In the gas phase, Re has an electron affinity of 5.8 kJ/mol as a free atom.

Os's electron affinity is 104 kJ/mol.

Ir has an electron affinity of 151 kJ/mol.

The electron affinity of Pt is 205 kJ/mol.